Calculated properties

compound, symmetry, system, functional, remark, result, lab value
C11H13ClN2O, P-1, -, HSE06+D3, doubtful, electron band mass 4.75 mₑ, -
Al(OH)3, P212121, holes, r²SCAN + spin-orbit coupling, "The holes are so heavy that they may hop rather than move in bands, which the calculation assumes", Seebeck coefficient α for a doping density of 1e+18/cm³ at 600 K 886 μV K⁻¹; Seebeck coefficient α for a doping density of 1e+19/cm³ at 600 K 688 μV K⁻¹; Seebeck coefficient α for a doping density of 1e+20/cm³ at 600 K 490 μV K⁻¹; Seebeck coefficient α for a doping density of 1e+21/cm³ at 600 K 292 μV K⁻¹, -
calcium manganese neptunium oxide Ca2MnNpO6, R-3, -, r²SCAN+U, -, formation enthalpy -3.1 eV/atom, -
NH4FeS2O8, R3, -, r²SCAN+U+rVV10, -, shear modulus 30 GPa; Young's modulus of elasticity 71 GPa, -
Zr2Si2TeSe, P4mm, -, r²SCAN-L, -, formation enthalpy -1.0 eV/atom, -
VPt6Al, P4/mmm, -, DFT-r2SCAN, -, "bare plasma frequency ωpl 3.58 eV; rms band velocity at the Fermi level 3.46 ×10⁵ m/s; bulk resistivity × electron mean free path 14.5 ×10⁻¹⁶ Ω m²; lowest plasma frequency ωp 2.67 eV; ωp,max 3.96 eV; resistivity × MFP along the best axis 12.3 ×10⁻¹⁶ Ω m²", -
strontium tin sulfide SrSnS2, Pmn21, -, DFT-HSE06, -, calculated band gap 1.1 eV, -
orthorhombic CuGeO3, Pmma, -0.5% isotropic strain within the (001) plane, rVV10, not the ground state; without LO-TO splitting, highest Γ-point phonon frequency 783 cm⁻¹, "unstrained CuGeO3 (orthorhombic, Pmma): highest zone-centre phonon = 880 cm⁻¹ (powder, 300 K, FT-Raman spectroscopy)"
La-Cu-Ga compound La6CuGa5, Cmmm, -, DFT-r2SCAN, -, "bare plasma frequency ωpl 2.54 eV; rms band velocity at the Fermi level 2.77 ×10⁵ m/s; bulk resistivity × electron mean free path 26.5 ×10⁻¹⁶ Ω m²; lowest plasma frequency ωp 2.34 eV; ωp,max 2.68 eV; resistivity × MFP along the best axis 25.0 ×10⁻¹⁶ Ω m²", -
tin niobium oxide SnNb2O6, R3m, -, DFT-r2SCAN, -, mean on-site force constant Φii of Sn 117 N/m; mean on-site force constant Φii of Nb 490 N/m; mean on-site force constant Φii of O 206 N/m, -
Hf-Ir-Zn compound Hf2IrZn, P4/mmm, -, DFT-r2SCAN, -, hafnium 5d density of states at the Fermi energy per eV per hafnium atom 0.56; iridium 5d density of states at the Fermi energy per eV per iridium atom 0.54; zinc 3d density of states at the Fermi energy per eV per zinc atom 0.010, -
barium platinum titanium oxide Ba6PtTi5O18, P3m1, -, r²SCAN shifted to the HSE06 gap, -, "no(589 nm) 2.28; n (E ∥ c, λ = 589 nm) 2.30", -
β-Ga2O3(100) with a Hf2Ni overlayer, -, -, r²SCAN with HSE06 band edges, this method failed its lab check, n-SBH 0.02 eV; p-SBH 4.17 eV, -
Ni-Pd-Bi compound NiPd2Bi4, C2/m, -, DFT-r2SCAN, -, volume per atom 23 Å³ per atom, -
Hg4Se3S, Pm, -, rev-vdW-DF2, -, strong optical absorption onset E_onset at 10 μm⁻¹ 1.938 eV; index of refraction at 589 nm 4.287; k at 589 nm 0.821; index of refraction at 193 nm 0.974; k at 193 nm 1.719, -
strontium tin sulfide Sr2SnS4, Ama2, -, r²SCAN+rVV10, -, mean on-site force constant Φii of Sr 71 N/m; mean on-site force constant Φii of Sn 246 N/m; mean on-site force constant Φii of S 109 N/m, -
Mn-Pd compound MnPd4, I4/m, "(110)-oriented surface, terminated by Pd over Pd, Pd and Mn", DFT-r2SCAN, -, work function Φ 4.8 eV, -
lithium beryllium hydride Li2BeH4, P21/c, -, DFT-r2SCAN, -, Li root mean square displacement (1D RMSD) at 298 K 0.170 Å; Be root mean square displacement (1D RMSD) at 298 K 0.118 Å; H root mean square displacement (1D RMSD) at 298 K 0.183 Å, -
Fm-3m Pt(110) on Cmc21 Sr2Nb2O7(010), -, -, r²SCAN+rVV10, -, shortest interatomic distance across the interface 2.10 Å; interface dipole (ID) 1.53 eV, -
H3O2, C2/c, -, DFT-HSE06, -, calculated band gap 6.2 eV, -
Sr-La-Ag compound SrLaAg2, P4/mmm, -, DFT-r2SCAN, -, R(450 nm) 41 %; R(550 nm) 48 %; R(633 nm) 54 %; R(650 nm) 54 %, -
CdBaOSe, P63mc, -, DFT-HSE06, -, calculated minimum direct band gap 2.66 eV; calculated band gap including spin-orbit coupling 2.53 eV; calculated smallest direct gap including spin–orbit coupling (SOC) 2.53 eV, -
C15H14BrMnN2O3S, P-1, -, r²SCAN + spin-orbit coupling, -, band gap Eg including spin-orbit coupling (r2SCAN) 2.79 eV, -
sumanene (C21H12), -, -, r²SCAN + spin-orbit coupling, -, valence-band spin splitting Δv 0.00 meV; conduction band spin-splitting energy 0.00 meV, -
Ca-Au-Bi compound Ca6Au5Bi, Cmmm, -, DFT-r2SCAN, -, number of electrons in occupied 5d states per Au atom 9.9; centre of gravity of the occupied Au 5d states with respect to the Fermi energy -4.58 eV; number of electrons in occupied 6s states per Bi atom 1.8; centre of gravity of the occupied Bi 6s states with respect to the Fermi energy -11.06 eV; number of electrons in occupied 6p states per Bi atom 4.8; centre of gravity of the occupied Bi 6p states with respect to the Fermi energy -2.27 eV, -
silver aluminum sulfide AgAlS2, P3m1, -, DFT-r2SCAN, -, r2SCAN-calculated gap in the absence of spin-orbit effects 2.32 eV, "AgAlS2 (I-42d): band gap = 3.13 eV (single crystal, room-temperature gap)"
amorphous Ge–Se (35 at.% Ge and 65 at.% Se), -, -, r²SCAN+rVV10, a learned potential made the glass, density 4.230 g/cm3; Young's modulus of elasticity 16.107 GPa; average atomic coordination 2.690; bond length (mean) 2.385 Å; energy of formation ΔEf -0.199 eV/atom, -
Zn4Al, I4/m, -, DFT-r2SCAN, -, volume per atom 15 Å³ per atom, -
samarium gold antimonide Sm3Au3Sb4, I-43d, 121Sb Mössbauer spectrum, r²SCAN+rVV10, -, Sb Mössbauer shift δ (w.r.t. InSb) 0.52 mm/s; nuclear quadrupole coupling constant of antimony 9.88 mm/s; EFG Vzz (Sb) -22.5 ×10²¹ V/m²; EFG asymmetry (Sb) 0.00, -
potassium vanadium chloride KVCl4, I-4, -, r²SCAN+U+rVV10, -, magnetic polarization J 0.14 T, -
RhPd2Ag, R-3m, -, r²SCAN + spin-orbit coupling, -, magnetic anisotropy constant K 4.32 MJ/m³; E_MCA 1.6 meV per magnetic atom; magnetic anisotropy field HK 30 T; hardness parameter κ 6.48; upper bound on (BH)_max 26 kJ/m³; total spin magnetisation (μ₀M_spin) 0.36 T, -
titanium copper phosphide TiCu2P2, P63/mmc, -, DFT-HSE06, -, magnitude of the largest Ti magnetic moment within atomic spheres 0.26 μB, -